Within strained cells' levels (r2SCAN, without spin-orbit coupling), Ga₂SiTe (I-42d, tetragonal) is found to have a conduction-band deformation potential of 2.5 eV.
calcium ferrite-type NaV₂O₄ was studied in r2SCAN+U, where its V/N equals 10.1 Å³/atom. Measurements on NaV2O4 (C2/c) find a volume of 11.58 Å³/atom (293 K, diffraction).
Within r2SCAN, Rh₅Pt₆Cu (Immm, orthorhombic) is found to have a local magnetic moment on Cu of 0.09 μ_B.
ScZrPtGa (Amm2, orthorhombic) was studied in r2SCAN, where its DOS at E_F equals 0.68 per eV per atom.
Within HSE06+SOC, the GaAs₁₋ₓPₓ (x = 0.1875)/AlAs₁₋ₓPₓ (x = 0.3125) heterojunction, coherently strained to (001)-oriented GaAs is found to have a conduction band offset (AlAs₀.₆₈₇₅P₀.₃₁₂₅ relative to GaAs₀.₈₁₂₅P₀.₁₈₇₅) of -0.158 eV, a valence band offset (GaAs₀.₈₁₂₅P₀.₁₈₇₅ relative to AlAs₀.₆₈₇₅P₀.₃₁₂₅) of 0.629 eV, a calculated bandgap of GaAs₀.₈₁₂₅P₀.₁₈₇₅ of 1.46 eV and a calculated bandgap of AlAs₀.₆₈₇₅P₀.₃₁₂₅ of 1.93 eV.
Cd₂HfO₄ (Pnma, orthorhombic) was studied in r2SCAN, where its magnetization M equals 0.00 μB/atom.
Within r2SCAN, w-InN is found to have an elongation of the equilibrium morphology of 1.23, a Wulff shape flatness of 1, a largest {hkl} Wulff area fraction of 37 %, an average surface energy of the equilibrium crystal shape of 1.61 J/m^2, an energy of formation of a 5 nm nanocrystal of 0.101 eV atom⁻¹ and a sphericity (Wulff construction) of 0.93.
Within r2SCAN+rVV10, amorphous Zr–Si–O–N (23.9 at.% Zr, 11.8 at.% Si, 50.2 at.% O and 14.1 at.% N) (remark: a learned potential made the glass) is found to have a c_v (harmonic, 100 K) of 0.184 J/(g K), a c_v (harmonic, 150 K) of 0.291 J/(g K), a c_v (harmonic, 200 K) of 0.377 J/(g K), a c_v (harmonic, 250 K) of 0.443 J/(g K), a c_v (harmonic, 300 K) of 0.495 J/(g K) and a c_v (harmonic, 400 K) of 0.565 J/(g K).